Computed values

[GW (G0W0@r²SCAN)] BaSrSnO4 (Cmcm): theoretical smallest direct gap = 4.806 eV
[SCAN+rVV10] SiO2 (Cc), -0.75% biaxial strain in the (001) plane: theoretical smallest direct gap = 6.111 eV; vs experiment: unstrained SiO2 (P42/mnm): optical gap = 8.75 eV (single crystal, 290 K, optical absorption threshold)
[HSEsol] SbAs3Te6 (P21/m): theoretical smallest direct gap = 0.796 eV
[GGA-PBEsol] Sc3Y2Ga2N7 (R3m), -1.2% (0001) biaxial strain: theoretical smallest direct gap = 0.845 eV
[HSE06] CdHgTe2 (P-4m2): theoretical smallest direct gap = 0.678 eV
[HSE06] YCuGeS3 (P21/m): theoretical smallest direct gap = 2.252 eV
[HSE06] Al2BP2As (P3m1), -1% (10-10) biaxial strain: theoretical smallest direct gap = 2.045 eV
[HSE06] stannite Ag2ZnSiSe4: theoretical smallest direct gap = 1.506 eV
[HSE06] In4Ga3AlSb8 (P-4m2): theoretical smallest direct gap = 0.535 eV, median energy of the optical transitions = 3.701 eV
[GGA-PBEsol] AcAgOSe (P4/nmm), +1% biaxial strain in the (110) plane: theoretical smallest direct gap = 0.930 eV
[DSH] Na2TlPO4 (I-42m): theoretical smallest direct gap = 6.199 eV
[HSEsol] TiP2O6F2 (P-3), sheet, 1 layer: theoretical smallest direct gap = 4.999 eV
[DD-r²SCANH] HgI (I4/mmm), -3% biaxial strain in the (001) plane, other dimensions held: theoretical smallest direct gap = 2.653 eV
[HSE06] In4Al3As4P3 (R3m): theoretical smallest direct gap = 1.247 eV
[HSE06] Pb4CdS5 (R-3m), cell parameters taken from Pb4CdSe5: theoretical smallest direct gap = 1.257 eV
[r²SCAN] Cs2RbGaF6 (Fm-3m): theoretical smallest direct gap = 7.204 eV